Simulation summary

Task: estimate the hybrid DFT (HSE06) result for HgZn3O4 (space group Pmn21).
Answer: calculated E<sub>g</sub>^dir 1.23 eV

Task: estimate the hybrid DFT (HSE06) result for FrNaAg2Po2 (space group P-3m1).
Answer: calculated E<sub>g</sub>^dir 0.47 eV and calculated electronic band gap E<sub>g</sub> with SOC included 0.00 eV

Q: What does hybrid DFT (HSE06) give for monoclinic AgAl<sub>2</sub>Te<sub>3</sub>Br (space group Cm, No. 8)?
A: The calculated E<sub>g</sub>^dir is 2.14 eV, the calculated electronic band gap E<sub>g</sub> with SOC included is 2.04 eV and the calculated lowest direct energy gap with spin–orbit effects is 2.04 eV.

Q: What does hybrid DFT (HSE06) give for Bi5O5ICl4 (space group P4/ncc)?
A: The calculated E<sub>g</sub>^dir is 3.48 eV.

Q: What does hybrid DFT (HSE06) give for monoclinic Pb<sub>2</sub>TcBr<sub>8</sub> (space group C2/m, No. 12)?
A: The calculated E<sub>g</sub>^dir is 2.24 eV.

Q: What does hybrid DFT (HSE06) give for orthorhombic AlOF (space group Pmmn, No. 59)?
A: The calculated E<sub>g</sub>^dir is 7.72 eV and the calculated electronic band gap E<sub>g</sub> with SOC included is 7.72 eV.

Q: What does hybrid DFT (HSE06) give for rock-salt AgBr?
A: The calculated E<sub>g</sub>^dir is 3.77 eV and the calculated electronic band gap E<sub>g</sub> with SOC included is 1.95 eV.
When AgBr (Fm-3m) is measured, the band gap is 2.5 eV (powder, UV-vis diffuse reflectance). When AgBr (phase not stated) is measured, the smallest direct gap is 4.44 eV (4.2 K, exciton peak plus binding energy, optical absorption).

Q: What does CAM-B3LYP give for orthorhombic CsPbBr<sub>3</sub> (on the r2SCAN+rVV10 structure)?
A: The calculated E<sub>g</sub>^dir is 5.10 eV.

Task: estimate the hybrid DFT (HSE06) result for cubic Rb<sub>2</sub>LiAlCl<sub>6</sub> (space group Fm-3m, No. 225).
Answer: calculated E<sub>g</sub>^dir 5.50 eV and calculated electronic band gap E<sub>g</sub> with SOC included 5.48 eV

Q: What does GW (G0W0 from r2SCAN) give for orthorhombic As<sub>2</sub>O<sub>5</sub>?
A: The calculated E<sub>g</sub>^dir is 4.71 eV, the quasiparticle weight at the valence band maximum is 0.78, the quasiparticle weight at the conduction band minimum is 0.82, the calculated electronic band gap E<sub>g</sub> with SOC included is 4.71 eV and the calculated lowest direct energy gap with spin–orbit effects is 4.71 eV.

Task: estimate the HSEsol result for tetragonal Cu<sub>4</sub>HfTe<sub>4</sub> (space group I-42m, No. 121).
Answer: calculated E<sub>g</sub>^dir 2.30 eV, density 7.18 g cm⁻³ and E<sub>hull</sub> (compound itself excluded from the hull) 27 meV atom⁻¹

Task: estimate the hybrid DFT (HSE06) result for tetragonal ordered Mg<sub>0.5</sub>Hg<sub>0.5</sub>S (space group I-42d, No. 122).
Answer: calculated E<sub>g</sub>^dir 2.30 eV and calculated electronic band gap E<sub>g</sub> with SOC included 2.29 eV

Q: What does DFT (r2SCAN) give for monoclinic KHoSiS<sub>4</sub> (space group P2<sub>1</sub>, No. 4) (remark: 4f levels left out)?
A: The calculated E<sub>g</sub>^dir is 3.31 eV.

Task: estimate the hybrid DFT (HSE06) result for triclinic Ra<sub>2</sub>CrN<sub>3</sub> (space group P-1, No. 2).
Answer: calculated E<sub>g</sub>^dir 1.80 eV, calculated electronic band gap E<sub>g</sub> with SOC included 1.76 eV and calculated lowest direct energy gap with spin–orbit effects 1.80 eV

Q: What does hybrid DFT (HSE06) give for orthorhombic Gd<sub>3</sub>ScO<sub>6</sub> (space group Cmc2<sub>1</sub>, No. 36)?
A: The calculated E<sub>g</sub>^dir is 5.23 eV.

Q: What does hybrid DFT (HSE06) give for monoclinic Cs<sub>2</sub>Na<sub>3</sub>TlO<sub>4</sub> (space group P2<sub>1</sub>/c, No. 14)?
A: The calculated E<sub>g</sub>^dir is 2.93 eV, the calculated electronic band gap E<sub>g</sub> with SOC included is 2.93 eV and the calculated lowest direct energy gap with spin–orbit effects is 2.93 eV.

Q: What does hybrid DFT (HSE06) give for trigonal LiTlS<sub>2</sub> (space group P-3m1, No. 164)?
A: The calculated E<sub>g</sub>^dir is 1.99 eV.

Q: What does hybrid DFT (HSE06) give for triclinic EuCr<sub>2</sub>F<sub>12</sub> (space group P-1, No. 2)?
A: The calculated E<sub>g</sub>^dir is 1.15 eV.

Task: estimate the hybrid DFT (HSE06) result for rhombohedral Ag<sub>2</sub>TiTeO<sub>6</sub> (space group R3, No. 146).
Answer: calculated E<sub>g</sub>^dir 2.48 eV, calculated electronic band gap E<sub>g</sub> with SOC included 2.41 eV and calculated lowest direct energy gap with spin–orbit effects 2.44 eV

Task: estimate the hybrid DFT (HSE06) result for B-Ta<sub>2</sub>O<sub>5</sub>.
Answer: calculated E<sub>g</sub>^dir 4.94 eV, calculated electronic band gap E<sub>g</sub> with SOC included 4.70 eV and calculated lowest direct energy gap with spin–orbit effects 4.92 eV
Experiment gives Ta2O5 (Amm2) a band gap of 4.0 eV (powder, diffuse reflectance). Experiment gives Ta2O5 (phase not stated) a band gap of 4.2 eV (300 K).

Task: estimate the hybrid DFT (HSE06) result for monoclinic C<sub>9</sub>H<sub>18</sub>N<sub>4</sub>O<sub>5</sub> (space group P2<sub>1</sub>, No. 4).
Answer: calculated E<sub>g</sub>^dir 5.29 eV and calculated electronic band gap E<sub>g</sub> with SOC included 5.03 eV

Q: What does DFT (r2SCAN) give for aragonite-type AmBO<sub>3</sub>?
A: The calculated E<sub>g</sub>^dir is 0.78 eV and the calculated electronic band gap E<sub>g</sub> with SOC included is 0.42 eV.

Task: estimate the hybrid DFT (HSE06) result for monoclinic NaInTi(PO<sub>4</sub>)<sub>2</sub>(SO<sub>4</sub>) (space group Cc, No. 9).
Answer: calculated E<sub>g</sub>^dir 4.11 eV

Task: estimate the hybrid DFT (HSE06) result for trigonal KPbMnBr<sub>6</sub> (space group P-31c, No. 163).
Answer: calculated E<sub>g</sub>^dir 0.90 eV and calculated electronic band gap E<sub>g</sub> with SOC included 0.54 eV

Q: What does hybrid DFT (HSE06) give for orthorhombic Rb<sub>2</sub>OSeCl<sub>4</sub> (space group Cmcm, No. 63)?
A: The calculated E<sub>g</sub>^dir is 4.15 eV and the calculated electronic band gap E<sub>g</sub> with SOC included is 3.95 eV.

Q: What does hybrid DFT (HSE06) give for triclinic La<sub>2</sub>SiO<sub>4</sub>I<sub>2</sub> (space group P-1, No. 2)?
A: The calculated E<sub>g</sub>^dir is 4.56 eV, the calculated electronic band gap E<sub>g</sub> with SOC included is 4.33 eV and the calculated lowest direct energy gap with spin–orbit effects is 4.33 eV.

Task: estimate the hybrid DFT (HSE06) result for orthorhombic CuZnPtO<sub>4</sub> (space group Imma, No. 74).
Answer: calculated E<sub>g</sub>^dir 2.89 eV and calculated electronic band gap E<sub>g</sub> with SOC included 2.93 eV

Task: estimate the hybrid DFT (HSE06) result for orthorhombic CH<sub>5</sub>MnO<sub>4</sub>P (space group Pnma, No. 62).
Answer: calculated E<sub>g</sub>^dir 5.20 eV

Task: estimate the hybrid DFT (HSE06) result for monoclinic NaCa<sub>2</sub>BiCl<sub>8</sub> (space group P2/m, No. 10).
Answer: calculated E<sub>g</sub>^dir 4.64 eV, calculated electronic band gap E<sub>g</sub> with SOC included 3.63 eV and calculated lowest direct energy gap with spin–orbit effects 3.69 eV

Task: estimate the r2SCAN+rVV10 result for monoclinic ZnGaPO (space group P2<sub>1</sub>/c, No. 14).
Answer: calculated E<sub>g</sub>^dir 1.95 eV

Task: estimate the GW (G0W0 from r2SCAN) result for rhombohedral Mg<sub>3</sub>Ni<sub>5</sub>O<sub>8</sub> (space group R-3m, No. 166).
Answer: calculated E<sub>g</sub>^dir 4.25 eV, calculated electronic band gap E<sub>g</sub> with SOC included 4.18 eV, energy separation between the spin-up and spin-down valence band maxima 0.00 eV, magnitude of the conduction-band-edge exchange splitting 0.18 eV, quasiparticle weight at the valence band maximum 0.71 and quasiparticle weight at the conduction band minimum 0.66

Q: What does hybrid DFT (HSE06) give for tetragonal YMnO<sub>4</sub> (space group I4<sub>1</sub>/amd, No. 141)?
A: The calculated E<sub>g</sub>^dir is 3.25 eV.